LiHf2VF11 in C2/m by r2SCAN+U -> antiferromagnetic ordering temperature 1.4 K, mean-field estimate of the ordering temperature 2.7 K, asymptotic Curie temperature -3.0 K, magnon band width 0.49 meV, max. magnon speed 0.33 km/s, lowest magnon propagation speed 0.07 km/s
AlTi2VO6 in P1 by r2SCAN+U -> antiferromagnetic ordering temperature 60 K, mean-field estimate of the ordering temperature 358 K, asymptotic Curie temperature -233 K, magnon band width 183 meV, max. magnon speed 13 km/s, lowest magnon propagation speed 2.5 km/s
CuCrHfS4 in Cm by r²SCAN -> antiferromagnetic ordering temperature 37 K, mean-field estimate of the ordering temperature 98 K, asymptotic Curie temperature 41 K, magnon band width 33 meV, max. magnon speed 4.6 km/s
CsLiCoSe2 in I-4m2 by r²SCAN -> antiferromagnetic ordering temperature 123 K, mean-field estimate of the ordering temperature 284 K, asymptotic Curie temperature -272 K, magnon band width 54 meV, max. magnon speed 24 km/s
K3Fe2Cl9 in P-3m1 by r2SCAN+U+rVV10 -> antiferromagnetic ordering temperature 138 K, mean-field estimate of the ordering temperature 284 K, asymptotic Curie temperature -383 K, magnon band width 27 meV, max. magnon speed 11 km/s
Ba2CoF6 in I4/mmm by r2SCAN+U -> antiferromagnetic ordering temperature 57 K, mean-field estimate of the ordering temperature 139 K, asymptotic Curie temperature -142 K, magnon band width 24 meV, max. magnon speed 11 km/s
CuTa2O6 in P-1 by r2SCAN+U -> antiferromagnetic ordering temperature 8.9 K, mean-field estimate of the ordering temperature 23 K, asymptotic Curie temperature -30 K, magnon band width 14 meV, max. magnon speed 12 km/s, lowest magnon propagation speed 0.37 km/s
MnGe2Te2F2 in P-4m2 by r²SCAN -> antiferromagnetic ordering temperature 150 K, mean-field estimate of the ordering temperature 325 K, asymptotic Curie temperature -418 K, magnon band width 34 meV, max. magnon speed 15 km/s, lowest magnon propagation speed 3.7 km/s
CuCo(SO4)2 in P21/c by r2SCAN+U -> antiferromagnetic ordering temperature 31 K, mean-field estimate of the ordering temperature 46 K, asymptotic Curie temperature -27 K, magnon band width 28 meV, max. magnon speed 4.8 km/s, lowest magnon propagation speed 2.0 km/s
Ba3Sn2VO9 in C2/m by r2SCAN+U -> antiferromagnetic ordering temperature 0.78 K, mean-field estimate of the ordering temperature 5.1 K, asymptotic Curie temperature -4.6 K
AlVMoO6 in P42nm by r2SCAN+U -> antiferromagnetic ordering temperature 37 K, mean-field estimate of the ordering temperature 88 K, asymptotic Curie temperature -34 K, magnon band width 56 meV, max. magnon speed 14 km/s, lowest magnon propagation speed 6.0 km/s
NaMnF3 in Pnma by r2SCAN+U -> antiferromagnetic ordering temperature 62 K, mean-field estimate of the ordering temperature 87 K, asymptotic Curie temperature -87 K, magnon band width 9.0 meV, max. magnon speed 3.3 km/s [experiment: Néel temperature = 66 K, Curie-Weiss temperature = -117 K (distorted perovskite, from high-temperature susceptibility)]
In2CrTiF8 in P-1 by r2SCAN+U+rVV10 -> antiferromagnetic ordering temperature 19 K, mean-field estimate of the ordering temperature 43 K, asymptotic Curie temperature 6.1 K, magnon band width 26 meV, max. magnon speed 2.8 km/s, lowest magnon propagation speed 0.26 km/s
NiCu3 in P-6m2 by r²SCAN -> antiferromagnetic ordering temperature 59 K, mean-field estimate of the ordering temperature 116 K, asymptotic Curie temperature 114 K, magnon band width 354 meV
MnPSe3 in R-3 by r²SCAN -> antiferromagnetic ordering temperature 98 K, asymptotic Curie temperature -187 K, magnon band width 16 meV, max. magnon speed 9.6 km/s, lowest magnon propagation speed 1.9 km/s [experiment: Néel temperature = 74 K (by neutron scattering), Curie-Weiss temperature = -146 K (fitted from 280 to 400 K, from the magnetic susceptibility, on a powder), highest magnon energy = 8.5 meV (at 15 K, by inelastic neutron scattering, on a powder)]
RbOsCl6 in R-3m by r2SCAN+rVV10 -> antiferromagnetic ordering temperature 85 K, mean-field estimate of the ordering temperature 118 K, asymptotic Curie temperature -123 K, magnon band width 21 meV, max. magnon speed 12 km/s, lowest magnon propagation speed 9.2 km/s